formula & space group & case & functional & remark & result & measured \\
\hline
Y2MnSnO6 & R3 & substitutional Pb on the Y site (site 2 of 2), 1 in 8 & DD-RSH-CAM & - & calculated widest gap near the Fermi level 3.482 eV; calculated gap between filled and empty levels 0.727 eV; net spin moment of the cell 21 μB; largest spin moment on one atom 4.481 μB & - \\
Bi2TeO5 & Aem2 & substitutional vanadium on the Te site, 1 in 4 & rVV10 & - & calculated widest gap near the Fermi level 1.937 eV; calculated gap between filled and empty levels 0.389 eV & undoped Bi2TeO5 (Aem2): band gap 3.21 eV \\
Mg3ZnO4 & Imm2 & neutral Cu interstitial, 32-atom cell & LDA & - & calculated widest gap near the Fermi level 1.284 eV; calculated gap between filled and empty levels 0.000 eV & - \\
Ba3CrO5 & I4/mcm & neutral Cr vacancy, 36-atom cell & HSE06 & doubtful & calculated widest gap near the Fermi level 0.759 eV & - \\
NaNbO3 & R3c & neutral missing O atom, 40-atom cell & HSE06 & doubtful: the cells may differ in a second way, such as a distortion that only some of them made, so their differences needn't come from the stated change & calculated widest gap near the Fermi level 2.549 eV & undoped NaNbO3 (perovskite, Pbcm): band gap 3.3 eV \\
pyrite PtN2 & - & - & DD-PBE0 & - & calculated widest gap near the Fermi level 1.787 eV; calculated gap between filled and empty levels 1.787 eV & - \\
SiAsS & - & neutral As on the S site in a sheet, 36-atom cell & HSE06 & - & calculated widest gap near the Fermi level 1.412 eV; calculated gap between filled and empty levels 1.412 eV; net spin moment of the cell 1 μB; largest spin moment on one atom 0.371 μB & - \\
Ga2Al2AsSb3 & C2 & - & r2SCAN & - & calculated widest gap near the Fermi level 1.005 eV; calculated gap between filled and empty levels 1.005 eV & - \\
Cd3HgTe4 & Amm2 & substitutional S on the Te site (next to 4 Cd), 1 in 16 & mBEEF & - & calculated widest gap near the Fermi level 0.531 eV; calculated gap between filled and empty levels 0.531 eV & Cd0.75Hg0.25Te (alloy, F-43m): optical gap 1.15 eV (film, electrodeposited as x = 0.72, annealed at 300 C with Hg loss, optical absorption) \\
enargite-type Cu3PSe4 & - & substitutional Sn on the P site, 1 in 4 & HSE06 & doubtful: the result may owe much to the strain of another method's geometry & calculated widest gap near the Fermi level 0.846 eV; calculated gap between filled and empty levels 0.000 eV & undoped Cu3PSe4 (Pmn21): band gap 1.35 eV (optical band gap) \\
Cd7HgS6Te2 & P3m1 & - & B1WC & - & calculated widest gap near the Fermi level 0.284 eV; calculated gap between filled and empty levels 0.284 eV & - \\
Na2CdSnTe4 & I-4 & substitutional Bi on the Sn site, 1 in 4 & RS-DDH & - & calculated widest gap near the Fermi level 0.850 eV; calculated gap between filled and empty levels 0.767 eV; net spin moment of the cell 1 μB; largest spin moment on one atom 0.142 μB & - \\